bcc V: theory against experiment

Debye temperature. Calculations give 295 K with r2SCAN+D4, 333.6 K with GGA-PBEsol, 356 K with revPBE+D3, 406 K with MEAM (force field), 349 K with rVV10, 385.7 K with CHGNet 0.3.0 (machine-learned potential), 306 K with r²SCAN, 296 K with HSE06+D3, 302 K with r2SCAN+rVV10, 164 K with BLYP, 297 K with r2SCAN+D3, 284.3 K with DFT-LDA, 334.7 K with GGA-PBE and 328 K with revTPSS. Experiment gives 380 K (compiled low-temperature limit).

Electron-phonon coupling. Calculations give 1.579 with GGA-PBEsol and 1.75 with r²SCAN. Experiment gives 0.6 (empirical, from tunnelling or Tc measurements) and 0.82 (inversion of superconducting tunnelling spectra).

Shear modulus. Calculations give 33.4 GPa with BEEF-vdW, 11.83 GPa with PET-OMat-S (machine-learned potential), 28.8 GPa with vdW-DF3-opt2, 42.4 GPa with revPBE+D3, 30.3 GPa with r2SCAN+D3, 20.1 GPa with optB88-vdW, 36 GPa with revPBE, 30 GPa with r²SCAN, 35.32 GPa with GGA-PBEsol, 28.5 GPa with optB86b-vdW, 20.27 GPa with MACE-MPA-0 (machine-learned potential), 26.45 GPa with DFT-LDA, 27.8 GPa with HSE06+D3 and 35.5 GPa with GGA-PBE. Measurements give 46.4 GPa, 46.6 GPa (bcc), 46.5 GPa and 46.7 GPa (A2).

Longitudinal speed of sound. Calculations give 6.16 km/s with rVV10, 6.092 km/s with WC, 6.09 km/s with OFR2, 6.039 km/s with MEAM (force field), 6.014 km/s with DFT-LDA, 5.967 km/s with CHGNet 0.3.0 (machine-learned potential), 6.123 km/s with GGA-PBEsol, 6.17 km/s with PBE+D3, 6.1 km/s with r2SCAN+rVV10, 5.93 km/s with rev-vdW-DF2, 6.01 km/s with RPBE, 6.06 km/s with GGA-PBE, 6.01 km/s with vdW-DF-cx and 6.05 km/s with r²SCAN. Measurements give 6000 m/s, or 6 km/s (bcc) and 6023 m/s, or 6.023 km/s (293 K).

Entropy at 300 K. Calculations give 29.94 J/(K mol V) with DFT-LDA, 30.61 J/(K mol V) with r²SCAN, 30.01 J/(K mol V) with GGA-PBEsol and 30.78 J/(K mol V) with GGA-PBE. Experiment gives 28.9 J/(mol K) (standard entropy, bcc, 298 K), 7.02 cal/(mol K) (standard entropy, 298 K) and 29 J/(mol K) (standard entropy, 298 K).

Poisson's ratio. Calculations give 0.428 with r2SCAN+D4, 0.402 with rVV10, 0.426 with r2SCAN+rVV10, 0.439 with DFT-LDA, 0.404 with revPBE+D3, 0.416 with GGA-PBEsol, 0.428 with vdW-DF3-opt2, 0.424 with OFR2, 0.435 with HSE06+D3, 0.429 with optB86b-vdW, 0.428 with r²SCAN, 0.465 with PET-OMat-S (machine-learned potential), 0.405 with PET-MAD-S 1.6 (machine-learned potential) and 0.401 with GGA-PBE. Experiment gives 0.36 (bcc), 0.37 (bcc, polycrystal, powder-sintered, textured) and 0.365 (isotropic).

C12. Calculations give 147 GPa with rev-vdW-DF2, 134 GPa with vdW-DF2, 136.2 GPa with PET-OMAD-S (machine-learned potential), 148 GPa with optB86b-vdW, 135.9 GPa with revPBE, 152 GPa with r²SCAN, 146 GPa with vdW-DF3-opt2, 153 GPa with r2SCAN+D4, 142 GPa with BEEF-vdW, 157.7 GPa with DFT-LDA, 126 GPa with CHGNet 0.3.0 (machine-learned potential), 149.4 GPa with GGA-PBEsol, 140.5 GPa with GGA-PBE and 94.5 GPa with LAK. In the lab it is 119.08 GPa (cubic, single crystal, 150 K), 120 GPa (single crystal, 298 K), 119 GPa (single crystal, 300 K) and 118.7 GPa (cubic, single crystal, 300 K).

Volume. Calculations give 13.92 Å³/atom with MEAM (force field), 13.38 Å³/atom with MS-PBEl, 12.96 Å³/atom with GGA-PBEsol, 13.1 Å³/atom with revTPSS, 13.11 Å³/atom with vdW-DF3-opt2, 13.47 Å³/atom with GGA-PBE, 13.19 Å³/atom with rev-vdW-DF2, 13.05 Å³/atom with HSE, 13.5 Å³/atom with BEEF-vdW, 13.13 Å³/atom with optB86b-vdW, 13.28 Å³/atom with r²SCAN, 12.54 Å³/atom with DFT-LDA, 12.85 Å³/atom with PBE+D3 and 13.25 Å³/atom with PBE0. In the lab it is 13.86 Å³/atom (diffraction), 13.73 Å³/atom (diffraction), 13.88 Å³/atom (diffraction) and 13.72 Å³/atom (diffraction).

Plasma energy. Calculations give 8.072 eV with GGA-PBE, 8.768 eV with DFT-LDA, 8.169 eV with LDA (VWN), 8.378 eV with AM05, 8.447 eV with WC, 8.038 eV with MS2, 8.238 eV with r2SCAN+rVV10, 8.374 eV with TASK, 8.404 eV with SCAN, 8.43 eV with GGA-PBEsol, 8.207 eV with r²SCAN, 8.307 eV with rev-vdW-DF2, 7.955 eV with BLYP and 8.305 eV with revTPSS. Experiment gives 5.29 eV (from infrared Drude fit, optical).

C44. Calculations give 43.51 GPa with CHGNet 0.3.0 (machine-learned potential), 16.3 GPa with r²SCAN, 19.5 GPa with OFR2, 21.56 GPa with GGA-PBEsol, 25.5 GPa with RPBE, 9.54 GPa with DFT-LDA, 28.4 GPa with rVV10, 19.32 GPa with WC, 61.7 GPa with LAK, 17.5 GPa with r2SCAN+rVV10, 16.3 GPa with r2SCAN+D4, 16.37 GPa with PET-MAD-S 1.6 (machine-learned potential), 23.3 GPa with GGA-PBE and 23.1 GPa with AM05. Measurements give 43.15 GPa (cubic, single crystal, 300 K), 42.6 GPa (single crystal), 43 GPa (single crystal, 300 K) and 43.76 GPa (single crystal, 300 K, adiabatic).